Computed values

Compound & Space group & Case & Functional & Remark & Result & experiment \\
\hline
AgCaSr$_2$N & P4/mmm & - & r2SCAN+rVV10 & - & average Bader charge of Sr 1.28 e; average Bader charge of Ca 1.31 e; average Bader charge of Ag -1.82 e; average Bader charge of N -2.05 e & - \\
Al$_4$IrRh & C2/m & - & r2SCAN & - & DOS at E$_F$ 0.19 per eV per atom & - \\
LiTlPbCl4 & P21/m & - & r2SCAN+rVV10 & - & electron effective mass 0.64 m₀ & - \\
Zn$_4$TeSe$_3$ & R3m & fluorine-for-tellurium substitution & r2SCAN+rVV10 with HSE06 band edges & - & (+/-) level relative to the valence band maximum 0.96 eV; (+/-) level's depth below the conduction band minimum 0.56 eV & - \\
R-3c LaAlO3(10-14), distorted by relaxation, on Fm-3m Al(110) & - & - & r2SCAN+rVV10 & an idealized interface; this method failed its lab check & frozen-ion inverse interfacial capacitance 0.0 m²/F; EOT adder in the frozen-ion approximation 0.0 angstrom & - \\
Pnma Ca3SiO(100) on Pnma PbCl2(100) & - & - & r2SCAN+rVV10 with HSE06 band edges & - & valence band discontinuity ΔE$_v$ (positive if higher in Ca$_3$SiO) 4.00 eV & - \\
a-Ga$_2$O$_3$–SnO$_2$ (41.8 mol% Ga$_2$O$_3$, 58.2 mol% SnO$_2$) & - & - & r2SCAN+rVV10 & a learned potential made the glass & mass density 5.95 g cm⁻³ & - \\
GaRhRuHf & F-43m & 99Ru Mössbauer spectrum & r2SCAN & - & Ru Mössbauer isomer shift with respect to ruthenium metal -0.50 mm/s; quadrupolar coupling constant at the Ru nucleus 0.00 mm/s & - \\
C$_{12}$H$_{12}$CdI$_2$N$_6$ & P-1 & - & r2SCAN+rVV10 shifted to the HSE06 gap & - & principal refractive index at 589 nm (26° from a) 1.78; refractive index at 39° from [001] at a wavelength of 589 nm 1.94; principal refractive index at 589 nm (42° from b) 2.55 & - \\
a-Si$_{0.7}$Al$_{0.3}$O$_{1.46}$N$_{0.26}$ & - & - & r2SCAN+rVV10 & a learned potential made the glass & Cahill-Pohl minimum thermal conductivity at 300 K 1.2 W/m·K; high-temperature minimum thermal conductivity (Cahill model) 1.5 W/m·K; longitudinal sound speed c$_L$ 7.03 km/s; transverse sound velocity 4.06 km/s & - \\
TiGe$_2$/InGaP$_2$(001) interface & - & - & r2SCAN with HSE06 band edges & this method failed a lab check: a barrier's change between two contacts on one III–V crystal; this method failed a lab check: a barrier's change between two nitrides or other such compounds on Si or Ge & n-SBH 0.728 eV; p-SBH 1.01 eV & - \\
SnCr$_2$Ag$_2$S$_6$ & C2/m & - & r2SCAN & - & energy above the convex hull 41 meV per atom; cohesion energy 3.72 eV/atom; ρ 4.26 g cm⁻³; formation energy per atom including spin-orbit coupling -0.654 eV/atom & - \\
1L BiOI/Ni(111) interface & - & - & r2SCAN+rVV10 with HSE06 band edges & this method failed a lab check: a barrier's change between two contacts, against spectra & p-SBH 2.618 eV & - \\
Zn$_2$MgSr$_4$ & R-3m & - & r2SCAN & - & spectral reflectance R(λ) at 450 nm 50 %; spectral reflectance R(λ) at 550 nm 49 %; spectral reflectance R(λ) at 633 nm 51 %; spectral reflectance R(λ) at 650 nm 53 % & - \\
AlInCu$_2$SeS$_3$ & P1 & - & r2SCAN & - & strongest IR peak position 422 cm-1; integrated molar absorption coefficient of the strongest IR band 465 km/mol; infrared intensity sum 2112 km/mol; highest longitudinal-optic (LO) polar mode frequency 447 cm-1 & - \\
K3Mo2Br9 & P63/m & - & r2SCAN+U+rVV10 and HSE06 & - & strongest IR peak position 245 cm-1; integrated molar absorption coefficient of the strongest IR band 348 km/mol; infrared intensity sum 1017 km/mol; highest longitudinal-optic (LO) polar mode frequency 259 cm-1 & - \\
Au$_6$Ni & C2/m & - & r2SCAN & - & bulk modulus B 132 GPa & - \\
Hg$_4$SSe$_3$ & P3m1 & using the Cd$_4$SSe$_3$ cell parameters & r2SCAN & - & mean NN distance 2.614 angstrom; average distance from the Hg site to its 4 nearest neighbors 2.630 angstrom & - \\
CrMo$_2$B$_2$ & P4/mbm & - & r2SCAN & - & plasma frequency 2.84 eV; root-mean-square Fermi velocity 2.72 ×10⁵ m/s; resistivity–mean free path product (ρλ) 18.8 ×10⁻¹⁶ Ω m²; minimum plasma frequency 2.73 eV; largest principal plasma frequency 2.90 eV; product of bulk resistivity and mean free path (ρ$_{0λ}$) along the optimal axis 17.5 ×10⁻¹⁶ Ω m² & - \\
SnInAuS$_3$ & Cmcm & - & r2SCAN + SOC & The undoped crystal's own electrons and holes change the coefficient by 10 μV/K or more up to 10¹⁸ per cm³ at 900 K, and the second set's often at heavier doping and lower temperature too. Those values hang on the gap, and on giving electrons and holes the same relaxation time. r2SCAN usually makes a gap too narrow. HSE06 gives these bands a gap of 1.26 eV & ratio of electrical conductivity to relaxation time at 600 K without doping 0.0013 ×10¹⁸ per Ω m s; ratio of electrical conductivity to relaxation time at 900 K without doping 0.043 ×10¹⁸ per Ω m s & - \\
Pt$_3$Ni$_3$Ti$_4$ & Amm2 & m/n superlattice, m = 1, n = 1 & HSE06 & - & formation energy from the elements -0.74 eV/atom & - \\
keatite (SiO2) & P43212 & holes & HSE06 + SOC & The holes are so heavy that they may hop rather than move in bands, which the calculation assumes & Seebeck coefficient (1e+18 cm⁻³ doping, 300 K) 762 μV/K; Seebeck coefficient (1e+19 cm⁻³ doping, 300 K) 564 μV/K; Seebeck coefficient (1e+20 cm⁻³ doping, 300 K) 366 μV/K; Seebeck coefficient (1e+21 cm⁻³ doping, 300 K) 165 μV/K & - \\
MnRhZn2 & P4/mmm & - & PBEsol & - & volume 13.3 Å³ per atom & - \\
ZrAgAu & P-6m2 & - & r2SCAN & - & DOS at E$_F$ 0.64 per eV per atom & - \\
cesium niobate (CsNbO$_3$) & P-1 & - & r2SCAN & - & energy above the convex hull 0.0 meV per atom; cohesion energy 5.86 eV/atom; ρ 4.76 g cm⁻³ & - \\
LaYMn2Co2Sb4 & C222 & - & PBEsol+SOC & - & magnetization M 0.70 μ_B/atom & - \\
AuCd2SnBi & P3m1 & - & WC & - & formation energy from the elements 0.01 eV/atom & - \\
SrZnO2 & R-3m & at 6 GPa & r2SCAN & without LO-TO splitting & highest optical phonon frequency at Γ 809 cm-1 & - \\
ZrO2 & Pca21 & Ca on Zr's site & DD-RSH-CAM & - & (0/2-) level relative to the valence band maximum 1.79 eV; (0/2-) level's depth below the conduction band minimum 4.65 eV & - \\
C$_{14}$H$_{10}$O$_2$N$_4$ & P-1 & - & r2SCAN+rVV10 & - & m* of holes at 7° from the normal to (100) 2.4 m₀; m* of holes at 18° from the normal to (001) 7.3 m₀; hole effective mass m$_h$* at 18° from [010] 37 m₀ & - \\
ScNiGa2 on AlGaN2(0001) & - & - & r2SCAN & - & interface energy per unit area 0.57 J m⁻² & - \\
stannite copper zinc germanium selenide & I-42m & - & r2SCAN & - & volume 21.8 Å³ per atom & volume 21.73 Å³/atom (diffraction) \\